DFT results

## RbCu3Br2Cl2 (C2)
r2SCAN results
volume: 27.0 Å³/atom

## 3C-SiC, +4.5% biaxial strain in the (110) plane, other dimensions held
LDA results
mean electron effective mass: 0.29 m_e
experiment: unstrained SiC (zincblende, F-43m): electron mass = 0.31 m_e

## Ti5Rh9 (P-1)
r2SCAN results
density: 9.63 g/cm³
cohesive energy: 5.95 eV/atom
states at Fermi level: 0.508 per eV per atom

## rhombohedral BaSiF₆ (R3̄m, no. 166)
r2SCAN+rVV10 results
density: 4.53 g/cm³
energy above competing phases: -183 meV/atom
cohesive energy: 5.44 eV/atom
experiment: density = 4.29 g/cm³ (rhombohedral)

## cubic ordered GaAs₀.₂₅P₀.₇₅ (P4̄3m, no. 215)
PBE results
bulk modulus: 72 GPa

## YAuPb (Pnma), no spin
r2SCAN results
density: 11.14 g/cm³
cohesive energy: 4.09 eV/atom
states at Fermi level: 0.47 per eV per atom

## monoclinic Sr₂IrVO₆ (C2/m, no. 12)
r2SCAN results
net magnetic moment: 0.00 μB/atom

## orthorhombic WTi₂VO₈ (Cmm2, no. 35)
LDA results
density of states within about 0.4 eV of the Fermi level: 0.481 states/eV per atom
spin polarisation near the Fermi level: 32.85 %
largest spin moment on one atom: 1.330 μB

## AcN (Fm-3m)
r2SCAN+rVV10 results
volume: 21.0 Å³/atom

## orthorhombic KScTi₂O₆ (Pmc2₁, no. 26)
r2SCAN+U results
density: 4.14 g/cm³
energy above competing phases: 86 meV/atom

## HfSiC2 (P63mc)
HSE06@PBE results
computed band gap: 1.69 eV

## white tin (Sn), -2.4% biaxial strain in the (001) plane, other dimensions held
PET-OMAD-S (machine-learned potential) results
remark: without LO-TO splitting
highest zone-center phonon frequency: 151 cm-1
experiment: unstrained Sn (beta-Sn, body-centred tetragonal, I41/amd): highest zone-centre phonon = 125.1 cm⁻¹ (300 K, Raman scattering)

## NaPdGa (Pnma)
r2SCAN results
density: 5.89 g/cm³
energy above competing phases: 31 meV/atom
cohesive energy: 3.10 eV/atom
states at Fermi level: 0.33 per eV per atom

## tetragonal CaZn₂Ge₂ (I4/mmm, no. 139)
r2SCAN results
density: 5.47 g/cm³
energy above competing phases: 22 meV/atom
cohesive energy: 2.93 eV/atom
states at Fermi level: 0.21 per eV per atom

## trigonal Ba₂NiTiO₆ (P3̄m1, no. 164)
HSE06 results
computed least direct gap: 3.31 eV

## tetragonal Cs₂CoF₅ (I4mm, no. 107)
r2SCAN results
volume: 22.3 Å³/atom

## cubic Cu (Fm3̄m, no. 225)
PBEsol results
density of states within about 0.4 eV of the Fermi level: 0.320 states/eV per atom

## L12 Mn₃Ge (Pm3̄m, no. 221)
r2SCAN results
density: 7.14 g/cm³
energy above competing phases: 16 meV/atom
states at Fermi level: 0.54 per eV per atom

## trigonal Mn₂Rh₃As (P3̄m1, no. 164)
r2SCAN results
density: 9.74 g/cm³
energy above competing phases: 31 meV/atom
cohesive energy: 4.74 eV/atom
states at Fermi level: 0.29 per eV per atom

## rhombohedral CsRbO₆Br₂ (R3m, no. 160)
LAK results
mean electron effective mass: 0.82 m_e

## rhombohedral ordered Si₀.₁Ge₀.₉ (R3m, no. 160)
GFN1-xTB (tight binding) results
lowest optical phonon at the zone centre (negative if imaginary): 38.57 cm⁻¹

## rhombohedral NaDyS₂ (R3̄m, no. 166)
r2SCAN+rVV10 results
remark: 4f moments left out
net magnetic moment: 0.00 μB/atom

## hexagonal KSnP (P6₃mc, no. 186)
rev-vdW-DF2 results
remark: without LO-TO splitting
highest zone-center phonon frequency: 301 cm-1

## As–Mg in GaN
VASP (PBE+U) results
level above the valence edge: 0.8948 eV
barrier to hole capture: 0.265 eV
log10 of the hole capture coefficient: -7.62 cm³/s
luminescence energy: 2.08 eV